{"formula": "Fe2NF3", "sg": "P21/c, #14", "xc": "r2SCAN+U", "bulk modulus K [GPa]": 64}
{"formula": "FeSn", "sg": "C2/m", "xc": "DFT (r2SCAN)", "bulk modulus K [GPa]": 86}
{"formula": "titanium zinc oxide Ti3Zn3O", "sg": "Fd-3m, #227", "xc": "DFT (r2SCAN)", "bulk modulus K [GPa]": 148}
{"formula": "cesium cobalt sulfide CsCo2S2", "sg": "I4/mmm, #139", "xc": "DFT (r2SCAN)", "bulk modulus K [GPa]": 49}
{"formula": "In4NP2As", "sg": "P-4m2, #115", "xc": "PET-OMat-S (machine-learned potential)", "bulk modulus K [GPa]": 64}
{"formula": "hcp Ru", "xc": "BEEF-vdW", "bulk modulus K [GPa]": 296, "measured": "bulk modulus 320.8 GPa (hcp)"}
{"formula": "Mg2As2O7", "sg": "P21/c", "xc": "DFT (r2SCAN)", "bulk modulus K [GPa]": 102}
{"formula": "InSn", "sg": "P4/mmm", "case": "3 + 3 superlattice", "xc": "DFT (r2SCAN)", "bulk modulus K [GPa]": 36}
{"formula": "CuScSb2S5", "sg": "Cmc21", "xc": "r2SCAN+rVV10", "bulk modulus K [GPa]": 33}
{"formula": "VTi3C2P2", "sg": "P-3m1, #164", "xc": "DFT (PBEsol)", "bulk modulus K [GPa]": 210}
{"formula": "hafnium titanium nitride Hf2Ti2N3", "sg": "C2/m, #12", "xc": "DFT (r2SCAN)", "bulk modulus K [GPa]": 232}
{"formula": "Ca3SbTe", "sg": "Cmce, #64", "xc": "r2SCAN+rVV10", "bulk modulus K [GPa]": 38}
{"formula": "zirconium manganese carbide Zr2Mn2C3", "sg": "C2/m, #12", "xc": "DFT (r2SCAN)", "bulk modulus K [GPa]": 153}
{"formula": "Ho5Os4Ge10", "sg": "P4/mbm", "xc": "DFT (r2SCAN)", "bulk modulus K [GPa]": 129}
{"formula": "copper magnesium titanium oxide Cu2MgTiO4", "sg": "C2/m, #12", "xc": "r2SCAN+U", "bulk modulus K [GPa]": 144}
{"formula": "Hf3Zn2In", "sg": "P4/mmm", "xc": "DFT (PBEsol)", "bulk modulus K [GPa]": 115}
{"formula": "hP12-WB2", "xc": "DFT (r2SCAN)", "bulk modulus K [GPa]": 337, "measured": "bulk modulus 349 GPa (powder, ultrasonic)"}
{"formula": "MnP-type PtSi", "xc": "DFT (r2SCAN)", "bulk modulus K [GPa]": 189}
{"formula": "gold vanadium telluride Au3VTe4", "sg": "P-43m, #215", "xc": "r2SCAN+rVV10", "bulk modulus K [GPa]": 31}
{"formula": "yttrium silver selenide YAgSe2", "sg": "P212121, #19", "xc": "r2SCAN+rVV10", "bulk modulus K [GPa]": 59}
{"formula": "Cd5MgSe2Te4", "sg": "P3m1, #156", "xc": "GAM", "bulk modulus K [GPa]": 32}
{"formula": "LaRhPtAl2 intermetallic", "sg": "P4/nmm, #129", "xc": "DFT (r2SCAN)", "bulk modulus K [GPa]": 125}
{"formula": "rubidium sodium indium telluride Rb2NaIn3Te6", "sg": "Ibam, #72", "xc": "r2SCAN+rVV10", "bulk modulus K [GPa]": 21}
{"formula": "La2Ge2Si", "sg": "C2/m, #12", "xc": "DFT (r2SCAN)", "bulk modulus K [GPa]": 70}